Simulation summary

Calculations on TiHfC2 [P4/mmm, tetragonal] with revTPSS yield a volume of 11 Å³/atom.

With DFT (r2SCAN), we obtain for tetragonal thallium indium ditelluride a volume of 34 Å³/atom. Experiment gives it a volume of 32.28 Å³/atom (diffraction).